Calculations on Ag<sub>2</sub>BeGeS<sub>4</sub> [#82] with r2SCAN meta-GGA yield an average total dielectric constant (electronic + ionic) of 9.1, an average polar phonon energy of 39 meV and a mean phonon frequency of 29 meV.
Calculations on δ1-molybdenum mononitride with OFR2 yield a volume of 10.0 Å3/atom. As measured, MoN (P63mc) has a volume of 10.01 Å³/atom (diffraction).
Calculations on La2Rh4FeNiB2 [I4/mmm] with SevenNet-l3i5 (machine-learned potential) yield an E<sub>form</sub> of -0.51 eV atom⁻¹.
With r2SCAN meta-GGA, we obtain for NiPt3Zn [C2/m] a Ni atomic magnetic moment μ(Ni) of 0.84 μB.
With r2SCAN+rVV10, we obtain for Cd2Zn2Te3Se [C2] a frequency of the highest phonon mode of 218 cm^-1, a zone-center wavenumber ν<sub>LO</sub> of the highest longitudinal mode of 218 cm^-1, an average phonon frequency of 120 cm^-1, a Debye temperature from the mean phonon frequency of 230 K, a largest phonon DOS gap of 0 cm^-1 and a ZPE of 22.3 meV atom⁻¹.
With r2SCAN meta-GGA, we obtain for Ge<sub>3</sub>LaPt<sub>6</sub>Si [#187] a nearest-neighbour Pt–Ge distance of 2.47 Å, a nearest-neighbour Pt–Si distance of 2.48 Å and a nearest-neighbour La–Ge distance of 3.15 Å.
With r2SCAN meta-GGA, we obtain for LaMg<sub>11</sub>Pd [#12] a computed VBM–CBM gap of 0.00 eV.
Calculations on InS<sub>6</sub>Sb<sub>3</sub> (001) [#11] (S termination above Sb and S) with r2SCAN+rVV10 yield a surface energy per unit area of 0.17 J/m^2.